{"formula": "tetragonal Bi2Ba3Se7", "sg": "I4/mmm, tetragonal", "xc": "mBEEF", "density of states N(E) averaged over approximately EF ± 0.4 eV [states/eV per atom]": 0.485}
{"formula": "layered perovskite Ti2La2O7", "sg": "P2_1, monoclinic", "case": "Cl_O defect, Wyck. 2a, frac. coords. 0.4 0.76 0.06, most defect-favoring growth limit", "xc": "r²SCAN with HSE06 band edges", "remark": "further charges may be stable", "formation energy for EF in the middle of the band gap [eV]": -0.05}
{"formula": "tetragonal Mo3B2", "sg": "P4/mbm, tetragonal", "case": "(2 0 1) facet", "xc": "the study of adsorption in HSE06 (starting from r²SCAN's structures)", "HSE06 adsorption energy of H [eV]": -0.888}
{"formula": "CsCl-type CdGd", "case": "(1 1 0) facet", "xc": "r2SCAN meta-GGA", "surface formation energy [J/m2]": 0.96}
{"formula": "tetragonal Ag2EuKTe4", "sg": "P4mm, tetragonal", "xc": "r²SCAN+rVV10", "volume [A^3/atom]": 28.8}
{"formula": "tetragonal NiFe2P", "sg": "I-4, tetragonal", "xc": "r2SCAN meta-GGA", "spontaneous magnetization [T]": 1.27, "spin polarization at the Fermi level [%]": -37}
{"formula": "monoclinic Bi2AuSb2", "sg": "C2/m, monoclinic", "xc": "r²SCAN+rVV10", "magnitude of the Sb quadrupole coupling constant [MHz]": 90.4, "maximum antimony nuclear quadrupole resonance (NQR) frequency [MHz]": 27.0}
{"formula": "β-V2O5P", "sg": "I4_1/amd, tetragonal", "case": "(1 1 0) facet, terminated by half a plane of OP, with V2O4 beneath", "xc": "r2SCAN meta-GGA", "surface formation energy [J/m2]": 1.53}
{"formula": "tetragonal NiCoZr6", "sg": "I4/mmm, tetragonal", "xc": "r2SCAN meta-GGA", "hyperbolic bandwidth [eV]": 0.00, "⟨ε2^inter⟩ (800–2500 nm)": 57}
{"formula": "triclinic C7H10CoN2O11", "sg": "P-1, triclinic", "xc": "r²SCAN+U+rVV10 shifted to the HSE06 gap", "refractive index at 589 nm in a direction 19° from the a axis": 1.57, "principal refractive index at 589 nm (36° from b)": 2.00, "n(589 nm) at 34° from c": 2.45}
{"formula": "orthorhombic RuSm3", "sg": "Pnma, orthorhombic", "xc": "r2SCAN meta-GGA", "plasma energy ħω_p [eV]": 1.81, "rms band velocity at the Fermi level [×10⁵ m/s]": 2.17, "ρ0 × λ [×10⁻¹⁶ Ω m²]": 35.4, "ħω_p,min [eV]": 1.70, "maximum plasma frequency [eV]": 1.95, "best-axis ρλ [×10⁻¹⁶ Ω m²]": 32.3}
{"formula": "trigonal HgSbP", "sg": "P3m1, trigonal", "xc": "r²SCAN+rVV10", "density of states N(E) averaged over approximately EF ± 0.2 eV [states/eV per atom]": 0.141}
{"formula": "monoclinic MnMg4Se5", "sg": "C2/m, monoclinic", "xc": "r²SCAN shifted to the HSE06 gap", "calculated onset energy in excess of the band gap Eg [eV]": 0.71, "direct absorption edge (α = 10 μm⁻¹) [eV]": 3.83, "linear absorption coefficient (direct transitions, 589 nm) [per μm]": 0.00, "ideal PCE at 0.5 μm absorber thickness (direct transitions only) [%]": 2.8}
{"formula": "tetragonal ZnCN2", "sg": "I-42d, tetragonal", "case": "S_N defect", "xc": "r²SCAN with HSE06 band edges", "remark": "further charges may be stable", "photoluminescence linewidth at 300 K for recombination of a valence-band hole with the defect in charge state -1 [eV]": 0.70}
{"formula": "tetragonal ZnNiMg", "sg": "I4mm, tetragonal", "xc": "r2SCAN meta-GGA", "λ at the reflectance dip [nm]": 520, "reflectivity at the dip wavelength [%]": 44}
{"formula": "orthorhombic CrSc2SbO8", "sg": "Cmmm, orthorhombic", "xc": "r²SCAN+U", "E_VBM − E_VBM(opposite spin) [eV]": 0.11, "E_CBM(opposite spin) − E_CBM [eV]": 1.24}
{"formula": "Ta2C", "sg": "P63mc", "experimental value": "Ta2C (P-3m1): volume = 13.77 Å³/atom (293 K, diffraction)", "xc": "r2SCAN meta-GGA", "volume [A^3/atom]": 13.9}
{"formula": "orthorhombic Rh5Ba2As4", "sg": "Fmmm, orthorhombic", "xc": "r2SCAN meta-GGA", "450 nm reflectance [%]": 44, "550 nm reflectance [%]": 45, "633 nm reflectance [%]": 46, "650 nm reflectance [%]": 46}
{"formula": "monoclinic Zn2Li9", "sg": "C2/m, monoclinic", "xc": "MACE-MPA-0 (machine-learned potential)", "remark": "without LO-TO splitting", "maximum zone-center phonon frequency (no LO-TO splitting) [cm^-1]": 357}
{"formula": "Sr2CrSbO6", "sg": "P21/c", "experimental value": "Sr2CrSbO6 (P-1): ordered moment = 2.368 μB (for Cr, 2 K, neutron powder diffraction)", "xc": "r²SCAN+U", "maximum spin moment within an atomic sphere [μB]": 2.43, "energy difference E_non-AM − EAM between the most stable non-altermagnetic and altermagnetic orders [meV per magnetic atom]": -1.9}
{"formula": "orthorhombic ZnMnCr", "sg": "Imm2, orthorhombic", "xc": "r2SCAN meta-GGA", "mean Bader basin volume V_Bader of Cr [Å3]": 13.2, "mean Bader basin volume V_Bader of Mn [Å3]": 13.9, "mean Bader basin volume V_Bader of Zn [Å3]": 15.6}
{"formula": "calciotantite (Ta4CaO11)", "case": "O 1s core electrons, reference: IrO2, in space group 136", "xc": "r2SCAN meta-GGA", "EB referred to the valence-band maximum (VBM) [eV]": 527.86, "chemical shift of the core level [eV]": -2.14, "initial-state shift [eV]": -3.63, "final-state part of the XPS binding energy shift [eV]": 1.48}
{"formula": "rhombohedral NiLiC2O6", "sg": "R-3, rhombohedral", "xc": "vdW-DF-C09", "density of states N(E) averaged over approximately EF ± 0.2 eV [states/eV per atom]": 0.443, "spin polarisation in the vicinity of the Fermi level [%]": 99.99, "maximum local spin moment [μB]": 0.860}
{"formula": "triclinic C6H10N4O4", "sg": "P-1, triclinic", "xc": "HSE06 hybrid DFT", "calculated minimum direct energy gap [eV]": 5.09, "calculated energy gap including spin-orbit interaction [eV]": 5.04}
{"formula": "MnIn2Se2S2", "sg": "C2", "xc": "r²SCAN+rVV10", "energy above the convex hull [meV per atom]": 37, "cohesive energy of the solid [eV atom⁻¹]": 3.69, "density [g/cc]": 4.61}
{"formula": "layered NbLiO2", "xc": "r2SCAN meta-GGA", "largest phonon frequency in the Brillouin zone [cm^-1]": 733, "frequency of the highest longitudinal optical (LO) mode at the Γ point [cm^-1]": 733, "DOS-weighted average phonon frequency ωav [cm^-1]": 390, "Debye temperature from the mean phonon frequency [K]": 749, "maximum phonon gap [cm^-1]": 0, "E_ZPE [meV per atom]": 72.6}
{"formula": "La11Ni4Ge6", "sg": "C2/m", "xc": "r2SCAN meta-GGA", "plasma energy ħω_p [eV]": 1.26, "rms band velocity at the Fermi level [×10⁵ m/s]": 1.74, "ρ0 × λ [×10⁻¹⁶ Ω m²]": 60.3, "ħω_p,min [eV]": 0.82, "maximum plasma frequency [eV]": 1.55, "best-axis ρλ [×10⁻¹⁶ Ω m²]": 45.6}
{"formula": "tetragonal LaOF(100) deposited on tetragonal BaTiO3(100), fit 3", "xc": "r²SCAN+rVV10 with HSE06 band edges", "valence band offset Ev(LaOF) − Ev(BaTiO3) [eV]": -0.145, "conduction band offset Ec(LaOF) − Ec(BaTiO3) [eV]": 2.96}
{"formula": "orthorhombic WIn2O6", "sg": "P2_12_12_1, orthorhombic", "xc": "r2SCAN meta-GGA", "calculated Eg [eV]": 3.20}
{"formula": "monoclinic HfAc2CaO6", "sg": "P2_1/c, monoclinic", "xc": "r2SCAN meta-GGA", "formation energy per atom [eV atom⁻¹]": -3.67}
{"formula": "Hf3Ir5B2", "sg": "P4/mbm", "xc": "HSE06 + SOC", "S_undoped(300 K) [uV/K]": 0, "S_undoped(600 K) [uV/K]": 0, "S_undoped(900 K) [uV/K]": -2}
{"formula": "Ti6Ga2C", "sg": "P4/mmm", "xc": "r2SCAN meta-GGA", "first-neighbor distance r(Ti–C) [Å]": 2.07, "closest Ti–Ti contact distance [Å]": 2.79, "first-neighbor distance r(Ti–Ga) [Å]": 2.86}